Computed values

According to DFT-r2SCAN, Mn2TiScGe2 (No. 189) has a G-modulus of 66 GPa and a Young's modulus of 160 GPa. According to DFT-r2SCAN, IrLaSi3 (No. 107) has a G-modulus of 72.3 GPa, a Young's modulus of 183 GPa, a Poisson's ratio of 0.26, a theoretical density of 7.60 g/cm3, a modulus of hydrostatic compression of 129 GPa and a universal elastic anisotropy index of 0.02. According to DFT-r2SCAN, luzonite AlGa3As4 has a G-modulus of 47 GPa and a Young's modulus of 116 GPa. At the r2SCAN+rVV10 level, Ti3CBi (No. 221) shows a G-modulus of 39 GPa and a Young's modulus of 107 GPa. According to DFT-r2SCAN, MgSnN2 (Pmc21) has a G-modulus of 67 GPa and a Young's modulus of 173 GPa. At the DFT-r2SCAN level, HfVIr (Imma) shows a G-modulus of 93.5 GPa, a Young's modulus of 247 GPa, a Poisson's ratio of 0.32, a theoretical density of 14.5 g/cm3, a modulus of hydrostatic compression of 227 GPa and a universal elastic anisotropy index of 0.57. At the DFT-r2SCAN level, defect chalcopyrite HgGa2S4 (I-4) shows a G-modulus of 23.2 GPa, a Young's modulus of 59.1 GPa, a Poisson's ratio of 0.27, a theoretical density of 4.85 g/cm3, a modulus of hydrostatic compression of 43.4 GPa and a universal elastic anisotropy index of 1.0. Experiment gives it a density of 5 g/cm³ (defect chalcopyrite) and a bulk modulus of 48.1 GPa (defect chalcopyrite, powder, high-pressure experiment). At the DFT-r2SCAN level, PdNi8 (No. 139) shows a G-modulus of 98.3 GPa, a Young's modulus of 256 GPa, a Poisson's ratio of 0.30, a theoretical density of 9.61 g/cm3, a modulus of hydrostatic compression of 214 GPa and a universal elastic anisotropy index of 0.63. At the r2SCAN+U level, CaCu3O4 (Pm-3n) shows a G-modulus of 70 GPa and a Young's modulus of 184 GPa. At the DFT-r2SCAN level, AlZnP3 (No. 34) shows a G-modulus of 45 GPa and a Young's modulus of 113 GPa. At the r2SCAN+rVV10 level, Li2SeO3 (No. 2) shows a G-modulus of 22.7 GPa, a Young's modulus of 54.9 GPa, a Poisson's ratio of 0.21, a theoretical density of 3.25 g/cm3, a modulus of hydrostatic compression of 24.8 GPa and a universal elastic anisotropy index of 1.9. At the DFT-r2SCAN level, In2Pt2Sr (No. 12) shows a G-modulus of 26.0 GPa, a Young's modulus of 69.8 GPa, a Poisson's ratio of 0.34, a theoretical density of 9.83 g/cm3, a modulus of hydrostatic compression of 72.0 GPa and a universal elastic anisotropy index of 0.81. According to DFT-r2SCAN, L10 IrTa has a G-modulus of 116 GPa and a Young's modulus of 308 GPa. At the DFT-r2SCAN level, Sr3CoON2 (P4/mmm) shows a G-modulus of 47 GPa and a Young's modulus of 118 GPa. According to DFT-r2SCAN, AgPd3La2Si4 (No. 115) has a G-modulus of 57.2 GPa, a Young's modulus of 149 GPa, a Poisson's ratio of 0.30, a theoretical density of 7.26 g/cm3, a modulus of hydrostatic compression of 122 GPa and a universal elastic anisotropy index of 0.36. At the r2SCAN+U level, WVMg2O6 (No. 14) shows a G-modulus of 94.4 GPa, a Young's modulus of 242 GPa, a Poisson's ratio of 0.28, a theoretical density of 6.15 g/cm3, a modulus of hydrostatic compression of 185 GPa and a universal elastic anisotropy index of 0.18. According to r2SCAN+U, Ni2MgO4 (No. 63) has a G-modulus of 88.0 GPa, a Young's modulus of 229 GPa, a Poisson's ratio of 0.30, a theoretical density of 5.47 g/cm3, a modulus of hydrostatic compression of 191 GPa and a universal elastic anisotropy index of 0.46. At the DFT-r2SCAN level, Ca3AgIn2 (Cmmm) shows a G-modulus of 14.7 GPa, a Young's modulus of 39.2 GPa, a Poisson's ratio of 0.33, a theoretical density of 4.66 g/cm3, a modulus of hydrostatic compression of 38.9 GPa and a universal elastic anisotropy index of 12. At the DFT-r2SCAN level, RhZr5 (No. 12) shows a G-modulus of 42.5 GPa, a Young's modulus of 112 GPa, a Poisson's ratio of 0.32, a theoretical density of 7.29 g/cm3, a modulus of hydrostatic compression of 101 GPa and a universal elastic anisotropy index of 0.53. At the r2SCAN+D4 level, ZnGeS3 (Cm) shows a G-modulus of 25 GPa and a Young's modulus of 62 GPa. According to DFT-r2SCAN, La3SiCl3 (No. 214) has a G-modulus of 18 GPa and a Young's modulus of 46 GPa. At the r2SCAN+rVV10 level, PdTl2As4Se6S2 (No. 2) shows a G-modulus of 11 GPa. At the DFT-r2SCAN level, Mg3Si9B36C (No. 160) shows a G-modulus of 128 GPa and a Young's modulus of 306 GPa. According to DFT-r2SCAN, BeVSi4 (No. 140) has a G-modulus of 40 GPa and a Young's modulus of 107 GPa. At the DFT-r2SCAN level, YPd2In2 (P21/m) shows a G-modulus of 36.1 GPa, a Young's modulus of 96.4 GPa, a Poisson's ratio of 0.33, a theoretical density of 8.29 g/cm3, a modulus of hydrostatic compression of 96.2 GPa and a universal elastic anisotropy index of 0.35. According to DFT-r2SCAN, Sn4AuNi2 (No. 166) has a G-modulus of 42.9 GPa, a Young's modulus of 113 GPa, a Poisson's ratio of 0.31, a theoretical density of 9.51 g/cm3, a modulus of hydrostatic compression of 101 GPa and a universal elastic anisotropy index of 0.37. According to DFT-r2SCAN, U2PtC2 (I4/mmm) has a G-modulus of 69.4 GPa, a Young's modulus of 182 GPa, a Poisson's ratio of 0.31, a theoretical density of 14.5 g/cm3, a modulus of hydrostatic compression of 157 GPa and a universal elastic anisotropy index of 0.58. At the DFT-r2SCAN level, Fe2PtGa (F-43m) shows a G-modulus of 57.9 GPa, a Young's modulus of 157 GPa, a Poisson's ratio of 0.36, a theoretical density of 11.8 g/cm3, a modulus of hydrostatic compression of 184 GPa and a universal elastic anisotropy index of 4.1. At the DFT-r2SCAN level, TiV2Mo5 (I4/mmm) shows a G-modulus of 68.3 GPa, a Young's modulus of 187 GPa, a Poisson's ratio of 0.37, a theoretical density of 8.75 g/cm3, a modulus of hydrostatic compression of 235 GPa and a universal elastic anisotropy index of 0.97. According to DFT-r2SCAN, Y7Au2Se2 (Imm2) has a G-modulus of 33.7 GPa, a Young's modulus of 86.7 GPa, a Poisson's ratio of 0.28, a theoretical density of 6.73 g/cm3, a modulus of hydrostatic compression of 66.6 GPa and a universal elastic anisotropy index of 0.29. According to DFT-r2SCAN, K7TaS6O24 (No. 148) has a G-modulus of 14.8 GPa, a Young's modulus of 37.6 GPa, a Poisson's ratio of 0.27, a theoretical density of 2.76 g/cm3, a modulus of hydrostatic compression of 27.0 GPa and a universal elastic anisotropy index of 0.98. At the DFT-r2SCAN level, Mn (Cmcm) shows a G-modulus of 41.1 GPa, a Young's modulus of 103 GPa, a Poisson's ratio of 0.26, a theoretical density of 6.10 g/cm3, a modulus of hydrostatic compression of 71.2 GPa and a universal elastic anisotropy index of 2.5. Experiment gives Mn (I-43m) a shear modulus of 76.5 GPa, a Young's modulus of 201.6 GPa (298 K), a Poisson's ratio of 0.24 (polycrystal, derived from measured elastic moduli) and a bulk modulus of 131 GPa (powder, X-ray diffraction in a diamond anvil cell to 42 GPa). Experiment gives Mn (bcc) a density of 7.4 g/cm³.